When triclinic Cd1 Hg1 Mg4 S6 (space group P1, No. 1) is calculated with B3LYP, the calculated direct band gap is 3.366 eV.
When tetragonal Se1 Te4 Zn5 (space group I4̄, No. 82) is calculated with HSE06@PBE, the calculated direct band gap is 2.157 eV.
When monoclinic C₂H₆Mg (space group P2₁/c, No. 14) (on the lattice of C2H6Zn) is calculated with AM05, the calculated direct band gap is 2.805 eV.
We ran HSEsol on the (100) tetragonal Cs1 F5 Pb2 surface (space group I4/mmm, No. 139) (4.7 Å film) (remark: doubtful: the cells may differ in a second way, such as a distortion that only some of them made, so their differences needn't come from the stated change) and found that its calculated direct band gap is 5.774 eV.
When calcium ferrite-type CaAl₂O₄ (space group Pnma, No. 62) (+1.5% biaxial strain in the (001) plane) is calculated with r²SCANh, the calculated direct band gap is 6.547 eV.
We ran rVV10 on orthorhombic BiNbO₄ (bismuth niobate) (space group Cmc2₁, No. 36) (+2.25% uniaxial strain along [010]) and found that its calculated direct band gap is 2.793 eV. When unstrained BiNbO4 (P-1) is measured, the band gap is 3.36 eV (powder, diffuse reflectance).
When hexagonal ZnSe (zinc selenide) (space group P6₃/mmc, No. 194) is calculated with HSE (remark: doubtful), the calculated direct band gap is 1.952 eV. Experimentally, ZnSe (zincblende, F-43m) has a band gap of 2.67 eV.
When the (010) orthorhombic Ga1 In2 P2 Sb1 surface (space group Imm2, No. 44) (12.5 Å film) is calculated with HSE, the calculated direct band gap is 1.360 eV.
We ran r²SCAN+D3(BJ) on the (010) monoclinic Ca1 O6 Sr5 surface (space group C2/m, No. 12) (5.4 Å film) and found that its calculated direct band gap is 1.458 eV.
When monoclinic Li₃VO₄ (lithium orthovanadate) (space group P2/c, No. 13) (-3% uniaxial strain along [010]) is calculated with mBEEF, the calculated direct band gap is 2.748 eV. In experiments on unstrained Li3VO4 (Pmn21), the optical gap is 3.87 eV (single crystal, UV-visible transmission edge).
When AlS (space group P63/mmc) is calculated with HSE06+D3, the calculated direct band gap is 3.260 eV.
We ran r²SCANh on rhombohedral perovskite potassium niobate (-1% biaxial strain in the (0001) plane) and found that its calculated direct band gap is 4.355 eV.
When the (100) tetragonal Al1 In4 P3 Sb2 surface (space group I4̄m2, No. 119) (6.4 Å film) is calculated with HSE, the calculated direct band gap is 1.211 eV.
When K2Li2SnTe4 (space group Fmm2) is calculated with HISS, the calculated direct band gap is 2.232 eV.
When the (010) monoclinic As1 Fr1 H1 surface (space group C2/m, No. 12) (5.7 Å film) is calculated with HSEsol, the calculated direct band gap is 1.162 eV.
We ran HSE06+D3(BJ) on triclinic C₃H₅NSe₂ (space group P1̄, No. 2) and found that its calculated direct band gap is 3.594 eV.